Computed values

Compound; Symmetry; Method; Result; measured
Mg2O(CN2); C2/m; r²SCAN+rVV10; "mass density 2.87 g/cc; signed distance to the hull of all other phases (positive above) 90 meV atom⁻¹; cohesive energy per atom 5.41 eV per atom"; -
Ba2LuAg5S6; C2/m; r2SCAN; "energy above the convex hull 0.0 meV atom⁻¹; cohesive energy per atom 4.11 eV per atom; mass density 6.09 g/cc"; -
monoclinic PtMo3; P2/m; HSE12s; mean atomic volume 15 A^3/atom; PtMo3 (Pm-3n): volume = 15.50 Å³/atom (diffraction)
θ-Al2Cu; -; PBEsol; "mass density 4.50 g/cc; signed distance to the hull of all other phases (positive above) 9 meV atom⁻¹; total density of states (TDOS) at E_F 0.35 per eV per atom"; density = 4.34 g/cm³ (θ, tetragonal)